triclinic PbAuO2 (#2) by r2SCAN -> effective mass of holes in a direction inclined at 23° to [1−10] 0.45 m₀, effective mass of holes in a direction inclined at 17° to [10−1] 0.87 m₀, effective mass of holes in a direction inclined at 25° to [110] 2.4 m₀
vacancy-ordered double perovskite Cs2HfBr6 by r²SCAN+rVV10 -> Bader partial charge averaged over Cs sites 0.86 e, Bader partial charge averaged over Hf sites 2.33 e, Bader partial charge averaged over Br sites -0.67 e
Sr4ScMoO8 (P2/m) by r²SCAN+U -> abs(CQ) for Mo 7.37 MHz, position of the highest-frequency peak in the molybdenum NQR spectrum 2.10 MHz
Pt7Ni2, (11-20) film, about 7 Å thick ({211} on the underlying cubic axes), with Ir for the outermost Pt by PBEsol -> theoretical energy band gap 0.00 eV
orthorhombic MgMnAlS4 (#74) by r2SCAN -> magnetic moment on the manganese atom 3.79 μ_B
orthorhombic CrSAt (#59) by r²SCAN+rVV10 -> theoretical band gap of the monolayer 0.60 eV, theoretical lowest spin-allowed direct gap of the isolated layer 0.72 eV, theoretical monolayer bandgap with SOC 0.24 eV
tetragonal CeHfTi2O8 (#82) by r²SCAN shifted to the HSE06 gap -> ordinary-ray index of refraction at a wavelength of 589 nm 2.40, nc(589 nm) 2.29
monoclinic CsK2TlCl4 (#10), +0.5% biaxial strain in the (010) plane by r2SCAN -> theoretical lowest direct bandgap 4.574 eV
Cs4VSe4 (P42/nmc) by HSE06 -> theoretical energy band gap 1.79 eV
orthorhombic HfZrPt (#62) by r2SCAN -> shortest Hf–Pt bond length 2.68 Å, shortest Zr–Pt bond length 2.74 Å
triclinic Lu4Hf3O12 (#2), interstitial Lu (Lu_i), in the growth that favours it most by r²SCAN with HSE06 band edges (remark: further charges may be stable) -> charge-state +3 formation energy (EF at the VB maximum) -7.90 eV, charge-state +2 formation energy (EF at the VB maximum) -3.38 eV
cubic SiH4 (#217), -0.8% biaxial strain in the (111) plane by r²SCAN+rVV10 (remark: doubtful) -> CBM effective mass 0.84 m₀
Ba2SmMoO6 (P-1) by r²SCAN+U -> shortest Mo–O bond length 1.91 Å, shortest Sm–O bond length 2.29 Å, shortest Ba–O bond length 2.79 Å
hexagonal MnCoGe (P63/mmc), Fe substituting for Mn, 16.7% Fe by HSE06 -> electronic density of states near the Fermi level (within about 0.4 eV) 0.319 states/eV per atom, spin polarization ratio near the Fermi energy -17.88 %, total spin magnetic moment of the cell 27.49 μ_B, largest local magnetic moment (spin contribution) 3.984 μ_B
Cs2AuBrF8 (Immm) by r2SCAN -> mean atoms-in-molecules (AIM) basin volume for Cs 33.9 Å³, mean atoms-in-molecules (AIM) basin volume for Au 16.8 Å³, mean atoms-in-molecules (AIM) basin volume for Br 19.7 Å³, mean atoms-in-molecules (AIM) basin volume for F 15.3 Å³
monoclinic AlNbO4, at 300 K by r2SCAN -> lattice thermal conductivity along the a axis 10 W/mK, κL along b 15 W/mK, c-axis phonon thermal conductivity kph 11 W/mK [expt.: thermal conductivity = 2 W/(m K) (polycrystal, 90.6% dense, 298 K, laser flash with DSC heat capacity)]